Simulation summary

rhombohedral Mn3WO6 (R-3) (-1.5% [11-20] uniaxial strain) was studied in DFT-PBEsol (remark: not the ground state; doubtful: the gap is so narrow that the bands may be inverted), where its mean electron mass equals 1.66 electron masses.
Within DFT-r2SCAN, rhombohedral ReAgF6 (R-3) is found to have a lowest optical phonon at the zone centre (negative if imaginary) of -140.8 cm⁻¹.
Within r2SCAN+rVV10 with HSE06 band edges, the selenium self-interstitial in rhombohedral ordered MgTe0.25Se0.75 (R3m) (optimal growth conditions for forming the defect) (remark: further charges may be stable) is found to have a formation energy with Fermi level in mid gap of 2.19 eV.
Within DFT-r2SCAN, orthorhombic Zr3SiO (Cmcm) is found to have an absorption of a small sphere in water (400 to 700 nm) of 16 μm²/μm³ and an absorption of a small sphere in water (700 to 1350 nm) of 5.5 μm²/μm³.
Within DFT-HSE06, rhombohedral RhNi3Cu3Al (R3m) is found to have an energy of formation of -0.04 eV per atom.
Within DFT-r2SCAN, SrPdZrS3 (P21/m) is found to have an elastic constant (C46) of 3.6 GPa.
Within r2SCAN+rVV10, tetragonal Y2MgBi (P4/mmm) is found to have a plasma frequency of 2.16 eV, a rms Fermi velocity of 5.73 ×10⁵ m/s, a resistivity times mean free path of 63.5 ×10⁻¹⁶ Ω m², a lowest plasma frequency of 1.73 eV, a highest plasma frequency of 2.84 eV and a resistivity times mean free path along best axis of 36.9 ×10⁻¹⁶ Ω m².
Within r2SCAN+rVV10, CsCl-type thorium monoantimonide is found to have a site moments (Th) of 0.34 μB.
MgZn3Te4 (I-42m) was studied in a photodiode's simulation (drift-diffusion, with HSE06's gap and AMSET on r2SCAN's bands), where its bandwidth-efficiency product equals 0.00 GHz and its quantum efficiency at 630 nm equals 0.00 %.
Within r2SCAN+SOC, holes in delafossite YCuO2 (R-3m) is found to have a Seebeck coefficient at 300 K (doping 1e+18 per cm³) of 811 μV/K, a Seebeck coefficient at 300 K (doping 1e+19 per cm³) of 613 μV/K, a Seebeck coefficient at 300 K (doping 1e+20 per cm³) of 414 μV/K and a Seebeck coefficient at 300 K (doping 1e+21 per cm³) of 217 μV/K.
Within DFT-r2SCAN, cubic Ba4InNb3O12 (Im-3m) is found to have a mean Bader basin volume (Ba) of 21.7 Å³, a mean Bader basin volume (In) of 10.8 Å³, a mean Bader basin volume (Nb) of 9.7 Å³ and a mean Bader basin volume (O) of 13.0 Å³.
Within r2SCAN+rVV10 with HSE06 band edges, tungsten substituting for molybdenum in α-molybdenum ditelluride (optimal growth conditions for forming the defect) (remark: further charges may be stable) is found to have a formation energy with Fermi level in mid gap of 0.09 eV.
Within DFT-HSE06, Ga on Zr's site next to Sc on Zr's site in monoclinic ZrO2 (P21/c) is found to have a binding energy (positive if they attract) (Fermi level at mid-gap) of -0.09 eV and a binding energy (positive if they attract) (Fermi level at the conduction band's bottom) of -0.09 eV.
monoclinic GaSb4As5 (Cm) was studied in DFT (LDA), where its energy of formation equals 0.09 eV per atom.
hexagonal Ba3N (P6322) was studied in DFT-r2SCAN, where its density equals 4.67 g/cm³, its energy above competing phases equals 190 meV/atom, its cohesive energy equals 2.99 eV/atom and its states at Fermi level equals 0.68 per eV per atom.
monoclinic ZnBeTe2 (Cm) was studied in r2SCAN+rVV10, where its mean Bader charge (Zn) equals 0.58 e, its mean Bader charge (Be) equals 1.55 e and its mean Bader charge (Te) equals -1.06 e.
The (010) facet of orthorhombic yttrium fluoride (Pnma) was studied in DFT-r2SCAN, where its surface energy equals 0.65 J/m².
Within r2SCAN+rVV10, triclinic C12H15ClN4O8 (P-1) is found to have a field gradient Vzz (Cl) of 34.9 ×10²¹ V/m², a field gradient's asymmetry (Cl) of 0.03, a quadrupole coupling size (Cl) of 68.9 MHz and a highest NQR line (Cl) of 34.4 MHz.
monoclinic Ba3P3N7 (P2/c) was studied in DFT-r2SCAN, where its strongest infrared line equals 880 cm-1, its strongest infrared line's intensity equals 3032 km/mol, its total infrared intensity equals 15852 km/mol and its highest polar longitudinal frequency equals 1150 cm-1.
tetragonal InSn2Te4 (I-42d) was studied in r2SCAN+rVV10, where its mean Bader charge (In) equals 0.83 e, its mean Bader charge (Sn) equals 0.75 e and its mean Bader charge (Te) equals -0.58 e.
triclinic AlRhBr2Cl4 (P-1) was studied in DFT-HSE06, where its theoretical band gap equals 2.48 eV.
The (110) facet of tetragonal Co4ZnGa3 (P4/mmm) (10.0-Å-thick slab) was studied in DFT-r2SCAN, where its work function equals 4.88 eV.
NaAlO2 (Pna21) was studied in DFT-r2SCAN, where its gap slope with pressure equals 72.4 meV/GPa, its theoretical gap slope with log volume equals -6.28 eV, its theoretical least direct gap slope with log volume equals -6.45 eV and its hydrostatic bulk modulus equals 86.7 GPa.
a L21 Co2FeGa(110)/perovskite PrScO3(001) junction, lattice match 2 was studied in r2SCAN+rVV10, where its shortest distance across equals 1.92 Å and its interface dipole equals 1.74 eV.
Within DFT-r2SCAN, the (10-10) surface of delafossite AgAlO2 (R-3m) (5.8 Å film) is found to have a work function of 5.74 eV.
Within DFT-r2SCAN, monoclinic YSc3Hf2N6 (C2/m) is found to have a states at the Fermi level per eV per atom of its element (Y 4d) of 0.22, a states at the Fermi level per eV per atom of its element (Sc 3d) of 0.30, a states at the Fermi level per eV per atom of its element (Hf 5d) of 0.33 and a states at the Fermi level per eV per atom of its element (N 2p) of 0.061.
Sc5ZrIn4 (P4/mmm) was studied in DFT-r2SCAN, where its density of states within about 0.2 eV of the Fermi level equals 0.764 states/eV per atom.
non-crystalline hafnium titanium lanthanum niobium oxide (Hf0.62Ti0.2La0.1Nb0.08O1.99) was studied in r2SCAN+rVV10 (remark: a learned potential made the glass), where its density equals 7.640 g/cm³, its Young's modulus equals 128.599 GPa, its mean coordination of the cations equals 6.318, its mean bond length equals 2.116 Å and its formation energy equals -3.582 eV/atom.
Within DFT (LDA), trigonal IrPtAl2 (P-3m1) ((3,3) superlattice) (remark: doubtful: it includes the strain energy of another functional's geometry) is found to have an energy of formation of -0.95 eV per atom.
Within DFT-HSE06, monoclinic Ca3Ce2PaP6 (C2/m) is found to have a sizes of the largest moments within atomic spheres (Ce) of 0.78 μB.
Within r2SCAN+rVV10 shifted to the HSE06 gap, trigonal CsInBiH (P3m1) is found to have a theoretical onset above band gap of 0.01 eV, a direct absorption at 589 nm of 13 per μm and an efficiency of an ideal solar cell 0.5 μm thick by direct absorption of 12.5 %.
In experiments on SrPd3O4 (Pm-3n), the volume is 12.36 Å³/atom (diffraction). Within DFT-r2SCAN, cubic SrPd3O4 (Pm-3n) is found to have a volume of 12.5 Å³ per atom.